First-principles data

Formula  Symmetry  Case  Functional  Result  experiment
IrPS  P2₁3  temperature: 300  Boltzmann equation in r2SCAN  mean lattice thermal conductivity in r2SCAN at 300 K 51.8 W/(m K)  -
LaPO₄  P2₁/c  temperature: 300  Boltzmann equation in r2SCAN  mean lattice thermal conductivity in r2SCAN at 300 K 3.31 W/(m K); lattice thermal conductivity in its worst direction at 300 K by the Boltzmann equation in r2SCAN 2.72 W/(m K); ratio of the best direction's lattice thermal conductivity to the worst's at 300 K by the Boltzmann equation in r2SCAN 1.51; mean width of the phonons, as a share of their frequency, in r2SCAN at 300 K 1.8 %; share of the lattice thermal conductivity that is tunnelling between modes at 300 K by the Boltzmann equation in r2SCAN 10 %  thermal conductivity 3.61 W/(m K) (polycrystal, 298 K, from thermal diffusivity)
monoclinic NiP₂  -  temperature: 300  Boltzmann equation in r2SCAN  mean lattice thermal conductivity in r2SCAN at 300 K 45.0 W/(m K)  -